First-principles data

Task: estimate the PBEsol result for TiO2(B) [C2/m] (+6.75% shear strain between [001] and [010]) (remark: doubtful).
Answer: hole mass (harmonic mean over directions) 3.761 m_e
In the lab, unstrained TiO2 (anatase, I41/amd) shows a hole mass of 0.8 m_e.

Task: estimate the LDA result for MgHg2Zn3Te6 [Cm].
Answer: hole mass (harmonic mean over directions) 0.102 m_e

Q: What does PBEsol give for SrPbMgH6 [P3m1]?
A: The hole mass (harmonic mean over directions) is 0.495 m_e, the shear modulus (Hill average) is 29.66 GPa, the Young's modulus (Hill average) is 70.59 GPa, the elastic constant C11 is 74.89 GPa and the elastic constant C12 is 13.84 GPa.

Q: What does HSE06+D3 give for C12H4F4Cl2Se2 [P-1] (-0.5% uniaxial deformation along [010]) (remark: doubtful)?
A: The hole mass (harmonic mean over directions) is 1.043 m_e.

Q: What does r2SCAN give for SnCd4S3Se2 [R3m]?
A: The hole mass (harmonic mean over directions) is 0.444 m_e.

Q: What does SCC-DFTB (tight binding) give for C [C2/m] (-1% uniaxial deformation along [100])?
A: The hole mass (harmonic mean over directions) is 0.700 m_e, the energy relative to the unstrained cell is 2.560 meV/atom and the uniaxial stress, positive in tension is -13.70 GPa.
In the lab, unstrained C (diamond, Fd-3m) shows a hole mass of 0.75 m_e (298 K).

Task: estimate the SCAN result for AlSiO3 [P-31m].
Answer: hole mass (harmonic mean over directions) 0.846 m_e

Q: What does MS1 give for Pb4STe2Se [I4/mmm]?
A: The hole mass (harmonic mean over directions) is 0.134 m_e.

Task: estimate the BLYP result for PbZn3O4 [P-4m2].
Answer: hole mass (harmonic mean over directions) 2.177 m_e

Q: What does LDA give for ZrS3 [Cmcm] (+1.5% uniaxial deformation along [001])?
A: The hole mass (harmonic mean over directions) is 2.147 m_e.
Experiment gives unstrained ZrS3 (P21/m) a hole mass of 0.87 m_e (along b, nano-ARPES).

Q: What does PBEsol+U give for Zr2N2O [I4/mmm] (remark: doubtful)?
A: The hole mass (harmonic mean over directions) is 0.650 m_e.

Q: What does r2SCAN give for Li2ScTlS2Se2 [P1] (remark: doubtful)?
A: The hole mass (harmonic mean over directions) is 1.203 m_e.